According to HISS+SOC, Sr4HfPbO8 (P2/m, no. 10) (+4.5% shear, axes [001] and [010]) has a calculated energy gap of 4.30 eV.
According to HSE, CsAsCl6 (C2/c) has a calculated energy gap of 2.57 eV.
According to GW (G0W0 from r²SCAN), Mg4CdS5 (R3m) has a calculated energy gap of 3.93 eV.
At the r²SCAN level, In3GaAs4 (I4/mmm) (+1.6% biaxial strain in the (001) plane, other dimensions held) shows a calculated energy gap of 0.00 eV. In the lab, unstrained In0.75Ga0.25As (alloy, F-43m) shows a band gap of 0.57 eV (12 K, band-to-band photoluminescence peak).
According to HSE, AgN2HO6 (C2/c, no. 15) has a calculated energy gap of 4.53 eV.
At the HSE level, ordered ScBr1.5Cl0.5 (C2/m, no. 12) shows a calculated energy gap of 0.79 eV.
According to optPBE-vdW, Co4P4Se3S (R3) has a calculated energy gap of 0.85 eV.
At the r²SCAN+rVV10 level, Co3Pd2Pt3 (P3m1, no. 156) shows a calculated energy gap of 0.00 eV.